DFT results

Task: estimate the r²SCAN+U result for nickel metaphosphate (NiP2O6) (space group C2/c).
Answer: CV at 50 K 15.3 J/(mol K), CV at 100 K 50.4 J/(mol K), CV at 200 K 106.2 J/(mol K), CV at 298 K 140.4 J/(mol K), CV at 600 K 189.9 J/(mol K) and CV at 1000 K 209.7 J/(mol K)

Q: What does DFT (r2SCAN) give for Na3AuO2 (space group P42/mnm)?
A: The CV at 50 K is 36.6 J/(mol K), the CV at 100 K is 75.0 J/(mol K), the CV at 200 K is 114.6 J/(mol K), the CV at 298 K is 130.2 J/(mol K), the CV at 600 K is 144.0 J/(mol K) and the CV at 1000 K is 147.6 J/(mol K).

Task: estimate the DFT (r2SCAN) result for CsCrO3Cl (space group Pnma).
Answer: CV at 50 K 54.0 J/(mol K), CV at 100 K 79.8 J/(mol K), CV at 200 K 105.0 J/(mol K), CV at 298 K 118.8 J/(mol K), CV at 600 K 137.4 J/(mol K) and CV at 1000 K 144.6 J/(mol K)

Task: estimate the DFT (r2SCAN) result for Au3SbS3 (space group R3c).
Answer: CV at 50 K 77.0 J/(mol K), CV at 100 K 111.3 J/(mol K), CV at 200 K 148.4 J/(mol K), CV at 298 K 161.7 J/(mol K), CV at 600 K 170.8 J/(mol K) and CV at 1000 K 173.6 J/(mol K)

Q: What does DFT (r2SCAN) give for cesium nickel hexacyanoferrate(II) (Cs2NiFe(CN)6) (space group Fm-3m)?
A: The CV at 50 K is 80 J/(mol K), the CV at 100 K is 142 J/(mol K), the CV at 200 K is 235 J/(mol K), the CV at 298 K is 283 J/(mol K), the CV at 600 K is 338 J/(mol K) and the CV at 1000 K is 366 J/(mol K).

Q: What does r²SCAN+rVV10 give for K2TiS3 (space group C2/c)?
A: The CV at 50 K is 48.0 J/(mol K), the CV at 100 K is 90.6 J/(mol K), the CV at 200 K is 125.4 J/(mol K), the CV at 298 K is 137.4 J/(mol K), the CV at 600 K is 146.4 J/(mol K) and the CV at 1000 K is 148.2 J/(mol K).

Q: What does r²SCAN+rVV10 give for silicon disulfide (SiS2) (space group P21/c)?
A: The CV at 50 K is 13.5 J/(mol K), the CV at 100 K is 29.1 J/(mol K), the CV at 200 K is 49.8 J/(mol K), the CV at 298 K is 60.3 J/(mol K), the CV at 600 K is 70.5 J/(mol K) and the CV at 1000 K is 73.2 J/(mol K).
In the lab, SiS2 (Ibam) shows a heat capacity of 77.5 J/(mol K) (298 K).

Q: What does r²SCAN+U give for SrLaFeSnO6 (space group Pc)?
A: The CV at 50 K is 34 J/(mol K), the CV at 100 K is 92 J/(mol K), the CV at 200 K is 168 J/(mol K), the CV at 298 K is 203 J/(mol K), the CV at 600 K is 236 J/(mol K) and the CV at 1000 K is 244 J/(mol K).

Q: What does DFT (r2SCAN) give for Cs3Ga2F9 (space group P63/mmc)?
A: The CV at 50 K is 106 J/(mol K), the CV at 100 K is 186 J/(mol K), the CV at 200 K is 269 J/(mol K), the CV at 298 K is 305 J/(mol K), the CV at 600 K is 336 J/(mol K) and the CV at 1000 K is 344 J/(mol K).

Q: What does DFT (r2SCAN) give for Be2PN3 (space group Cmc21)?
A: The CV at 50 K is 0.6 J/(mol K), the CV at 100 K is 8.4 J/(mol K), the CV at 200 K is 40.8 J/(mol K), the CV at 298 K is 72.6 J/(mol K), the CV at 600 K is 120.6 J/(mol K) and the CV at 1000 K is 138.0 J/(mol K).

Q: What does r²SCAN+rVV10 give for barium disulfide (BaS2) (space group I4/mcm)?
A: The CV at 50 K is 26.7 J/(mol K), the CV at 100 K is 49.8 J/(mol K), the CV at 200 K is 64.8 J/(mol K), the CV at 298 K is 69.6 J/(mol K), the CV at 600 K is 73.5 J/(mol K) and the CV at 1000 K is 74.4 J/(mol K).

Task: estimate the DFT (r2SCAN) result for Cu2ZnIn2S5 (space group Cm).
Answer: CV at 50 K 74 J/(mol K), CV at 100 K 140 J/(mol K), CV at 200 K 207 J/(mol K), CV at 298 K 228 J/(mol K), CV at 600 K 244 J/(mol K) and CV at 1000 K 247 J/(mol K)

Q: What does DFT (r2SCAN) give for Mo2C (space group Pnnm)?
A: The CV at 50 K is 9.6 J/(mol K), the CV at 100 K is 29.7 J/(mol K), the CV at 200 K is 48.9 J/(mol K), the CV at 298 K is 59.1 J/(mol K), the CV at 600 K is 69.9 J/(mol K) and the CV at 1000 K is 72.9 J/(mol K).
Experimentally, Mo2C (phase not stated) has a heat capacity of 14.55 cal/(mol K) (293 K).

Task: estimate the r²SCAN+U+rVV10 result for MnHfBr6 (space group P-31c).
Answer: CV at 50 K 95.2 J/(mol K), CV at 100 K 154.4 J/(mol K), CV at 200 K 185.6 J/(mol K), CV at 298 K 192.8 J/(mol K), CV at 600 K 197.6 J/(mol K) and CV at 1000 K 199.2 J/(mol K)

Task: estimate the DFT (r2SCAN) result for Ag3(AsF6)F6 (space group P-1).
Answer: CV at 50 K 98 J/(mol K), CV at 100 K 182 J/(mol K), CV at 200 K 283 J/(mol K), CV at 298 K 331 J/(mol K), CV at 600 K 379 J/(mol K) and CV at 1000 K 392 J/(mol K)

Task: estimate the r²SCAN+U result for ZnGaCrO4 (space group Imma).
Answer: CV at 50 K 11.9 J/(mol K), CV at 100 K 42.0 J/(mol K), CV at 200 K 97.3 J/(mol K), CV at 298 K 128.8 J/(mol K), CV at 600 K 161.0 J/(mol K) and CV at 1000 K 169.4 J/(mol K)

Task: estimate the DFT (r2SCAN) result for tin(IV) pyrophosphate (SnP2O7) (space group P-1).
Answer: CV at 50 K 22 J/(mol K), CV at 100 K 61 J/(mol K), CV at 200 K 119 J/(mol K), CV at 298 K 156 J/(mol K), CV at 600 K 211 J/(mol K) and CV at 1000 K 233 J/(mol K)

Q: What does DFT (r2SCAN) give for ZnCrN2 (space group Pna21)?
A: The CV at 50 K is 10.8 J/(mol K), the CV at 100 K is 30.0 J/(mol K), the CV at 200 K is 58.0 J/(mol K), the CV at 298 K is 74.4 J/(mol K), the CV at 600 K is 92.0 J/(mol K) and the CV at 1000 K is 96.8 J/(mol K).

Task: estimate the DFT (r2SCAN) result for Sr4N2HBr (space group R-3m).
Answer: CV at 50 K 54.4 J/(mol K), CV at 100 K 109.6 J/(mol K), CV at 200 K 155.2 J/(mol K), CV at 298 K 174.4 J/(mol K), CV at 600 K 192.0 J/(mol K) and CV at 1000 K 196.8 J/(mol K)

Q: What does r²SCAN+rVV10 give for K2AgAs (space group Cmcm)?
A: The CV at 50 K is 50.0 J/(mol K), the CV at 100 K is 80.4 J/(mol K), the CV at 200 K is 94.0 J/(mol K), the CV at 298 K is 97.2 J/(mol K), the CV at 600 K is 99.2 J/(mol K) and the CV at 1000 K is 99.6 J/(mol K).

Task: estimate the DFT (r2SCAN) result for SrPtAs (space group P63/mmc).
Answer: CV at 50 K 37.5 J/(mol K), CV at 100 K 59.1 J/(mol K), CV at 200 K 69.9 J/(mol K), CV at 298 K 72.6 J/(mol K), CV at 600 K 74.1 J/(mol K) and CV at 1000 K 74.7 J/(mol K)

Q: What does DFT (r2SCAN) give for magnesium diselenite (MgSe2O5) (space group Pbcn)?
A: The CV at 50 K is 25.6 J/(mol K), the CV at 100 K is 66.4 J/(mol K), the CV at 200 K is 120.8 J/(mol K), the CV at 298 K is 150.4 J/(mol K), the CV at 600 K is 183.2 J/(mol K) and the CV at 1000 K is 192.8 J/(mol K).

Q: What does DFT (r2SCAN) give for inverse perovskite Ti3InC?
A: The CV at 50 K is 19.0 J/(mol K), the CV at 100 K is 55.0 J/(mol K), the CV at 200 K is 89.5 J/(mol K), the CV at 298 K is 104.5 J/(mol K), the CV at 600 K is 118.5 J/(mol K) and the CV at 1000 K is 122.5 J/(mol K).

Q: What does DFT (r2SCAN) give for calcium hexafluoroplatinate (CaPtF6) (space group P-31c)?
A: The CV at 50 K is 39.2 J/(mol K), the CV at 100 K is 84.8 J/(mol K), the CV at 200 K is 138.4 J/(mol K), the CV at 298 K is 164.0 J/(mol K), the CV at 600 K is 188.8 J/(mol K) and the CV at 1000 K is 195.2 J/(mol K).

Task: estimate the r²SCAN+rVV10 result for β-cuprous iodide (CuI) (space group P63mc).
Answer: CV at 50 K 25.2 J/(mol K), CV at 100 K 40.4 J/(mol K), CV at 200 K 47.2 J/(mol K), CV at 298 K 48.6 J/(mol K), CV at 600 K 49.6 J/(mol K) and CV at 1000 K 49.8 J/(mol K)
Experimentally, CuI (sphalerite, F-43m) has a heat capacity of 52.6 J/(mol K).

Q: What does r²SCAN+rVV10 give for CsBa2SnS4Cl (space group I4/mcm)?
A: The CV at 50 K is 95.4 J/(mol K), the CV at 100 K is 158.4 J/(mol K), the CV at 200 K is 199.8 J/(mol K), the CV at 298 K is 212.4 J/(mol K), the CV at 600 K is 221.4 J/(mol K) and the CV at 1000 K is 223.2 J/(mol K).

Task: estimate the DFT (r2SCAN) result for TlAgZnF6 (space group P-31c).
Answer: CV at 50 K 63.0 J/(mol K), CV at 100 K 118.8 J/(mol K), CV at 200 K 178.2 J/(mol K), CV at 298 K 200.7 J/(mol K), CV at 600 K 217.8 J/(mol K) and CV at 1000 K 222.3 J/(mol K)

Task: estimate the r²SCAN+U result for rutile VO2 (space group P42/mnm).
Answer: CV at 50 K 4.5 J/(mol K), CV at 100 K 18.3 J/(mol K), CV at 200 K 42.6 J/(mol K), CV at 298 K 55.8 J/(mol K), CV at 600 K 69.0 J/(mol K) and CV at 1000 K 72.6 J/(mol K)
As measured, V2O4 (α, P21/c) has a heat capacity of 27.96 cal/(mol K) (298 K).

Task: estimate the DFT (r2SCAN) result for lithium iron nitride (Li3FeN2) (space group Ibam).
Answer: CV at 50 K 5.4 J/(mol K), CV at 100 K 27.0 J/(mol K), CV at 200 K 78.0 J/(mol K), CV at 298 K 107.4 J/(mol K), CV at 600 K 136.8 J/(mol K) and CV at 1000 K 145.2 J/(mol K)
Measurements on it find a heat capacity of 124.1 J/(mol K) (powder, 300 K, measured heat capacity).

Task: estimate the r²SCAN+rVV10 result for CrSBr (space group Pmmn).
Answer: CV at 50 K 16.8 J/(mol K), CV at 100 K 38.4 J/(mol K), CV at 200 K 60.3 J/(mol K), CV at 298 K 67.5 J/(mol K), CV at 600 K 72.9 J/(mol K) and CV at 1000 K 74.1 J/(mol K)

Task: estimate the DFT (r2SCAN) result for SnSbF5 (space group Cc).
Answer: CV at 50 K 51.1 J/(mol K), CV at 100 K 96.6 J/(mol K), CV at 200 K 140.0 J/(mol K), CV at 298 K 156.1 J/(mol K), CV at 600 K 169.4 J/(mol K) and CV at 1000 K 172.9 J/(mol K)

Q: What does DFT (r2SCAN) give for SrLaCuS3 (space group Pnma)?
A: The CV at 50 K is 44.4 J/(mol K), the CV at 100 K is 94.2 J/(mol K), the CV at 200 K is 130.2 J/(mol K), the CV at 298 K is 140.4 J/(mol K), the CV at 600 K is 147.0 J/(mol K) and the CV at 1000 K is 148.8 J/(mol K).